Simulation summary

## cubic MgAl2O4 (100) on a tetragonal AgGaS2 (101) substrate
r2SCAN+rVV10 results
shortest nearest-neighbor distance across the interface: 1.84 angstrom

## tetragonal MnFe2Rh3 [P4/mmm]
r2SCAN results
occupation n_3d per Mn atom: 5.5
EF-referenced center of mass of the occupied Mn 3d partial DOS: -2.64 eV
occupation n_3d per Fe atom: 6.4
EF-referenced center of mass of the occupied Fe 3d partial DOS: -4.14 eV
occupation n_4d per Rh atom: 8.4
EF-referenced center of mass of the occupied Rh 4d partial DOS: -2.99 eV

## MgAg2In [Fm-3m]
r2SCAN results
unscreened intraband plasma energy: 7.72 eV
energy of the lowest plasmon mode: 9.68 eV
−ε1/ε2 at 633 nm: 0.11
total solar absorptance of an opaque surface: 29 %
T_vis of a 10 nm film: 13 %
average interband dielectric loss factor ε″ over the 800–2500 nm band: 7.0

## tetragonal WSi2 (001) on a monoclinic NbTe2 (20-1) substrate
r2SCAN+rVV10 results
work of separation: 1.01 J m⁻²
shortest nearest-neighbor distance across the interface: 2.59 angstrom
Φ(WSi2) − Φ(NbTe2): -0.481 eV

## trigonal LuTi6C3O6 [P-31m]
r2SCAN results
magnetic moment: 0.0 μ_B/atom

## tetragonal V4Mo3Ru [P4/mmm]
LAK results
theoretical Eg: 0.0 eV

## Ga2Al3BAs6 [Cm], +2.4% biaxial strain in the (010) plane
PBEsol results
mean atomic volume: 22 A^3/atom

## Mg2NiZn [Fm-3m]
r2SCAN results
lowest zone-center optical phonon frequency (negative if imaginary): 103.5 cm⁻¹

## TlPO3 [P-421c]
r2SCAN results
effective mass of conduction electrons within the a–b plane: 0.83 m_0
electron effective mass me* along the c direction: 0.53 m_0

## cubic ZrB12 [Fm-3m]
r2SCAN results
lightness (L*): 56
a*: 2
b* coordinate in CIELAB colour space: -12
C* (CIELAB color): 12

## monoclinic CrCl3 [C2/m], on the r2SCAN+U+rVV10 structure
B3LYP results
theoretical Eg: 4.1 eV
lab value: optical gap 3.1 eV (monoclinic layered, optical transmission)

## orthorhombic MgPdIn2 [Cmcm]
r2SCAN results
zz component of the Mg electric-field-gradient tensor in its principal axis system: -1.44 ×10²¹ V/m²
quadrupole asymmetry parameter for magnesium: 0.89
magnitude of e²qQ/h at the Mg site: 6.95 MHz
Mg NQR frequency ν_NQR (highest line): 1.87 MHz
zz component of the Pd electric-field-gradient tensor in its principal axis system: -3.69 ×10²¹ V/m²
quadrupole asymmetry parameter for palladium: 0.91